Computed values

DFT (PBEsol) run on L10 AuCu (P4/mmm) finished: lowest optical phonon frequency at Γ (imaginary shown as negative) = 152.8 1/cm
DFT (PBEsol) run on face-centered cubic Pt, uniaxial [110] strain of -2.4% finished: crystallographic density Dx = 21.68 g/cm3, mean distance to the closest neighbouring atom = 2.704 Å, d_min(Pt–first shell) = 2.704 Å, distance from Pt to its farthest first-shell neighbor = 2.790 Å, average transverse strain = 0.905 %; vs experiment: unstrained Pt (cubic, Fm-3m): density = 21450 kg/m³ (293 K)
HSE06@PBE run on B₃N₂P (I4̄m2), biaxially strained by +2% in the (100) plane finished: calculated Eg (direct) = 2.386 eV
r²SCAN+rVV10 run on NbS₂Cl₂ (C2/m) finished: crystallographic density Dx = 3.50 g/cm3, energy above the convex hull of competing phases = -52 meV/atom, atomisation energy per atom = 4.39 eV/atom; vs experiment: density = 3.45 g/cm³ (monoclinic, X-ray density)
DFT (PBE) run on pyrite FeS₂ (Pa3̄), at p = 5 GPa finished: atomic volume = 12.9 Å3/atom; vs experiment: FeS2 (Pa-3) at ambient pressure: volume = 13.25 Å³/atom (diffraction)
DFT (PBE) run on Na₃GdI₆ (C2/m) finished: net magnetic moment μ = 0.70 μB per atom
DFT (r2SCAN) run on hieratite (K₂SiF₆) finished: crystallographic density Dx = 2.82 g/cm3, energy above the convex hull of competing phases = -73 meV/atom, atomisation energy per atom = 4.71 eV/atom; vs experiment: density = 2.66 g/cm³ (cubic)
DFT (r2SCAN) run on Sc₂SnTe (P6̄m2) finished: crystallographic density Dx = 5.31 g/cm3, energy above the convex hull of competing phases = 49 meV/atom, atomisation energy per atom = 4.40 eV/atom, total density of states (TDOS) at EF = 0.29 per eV per atom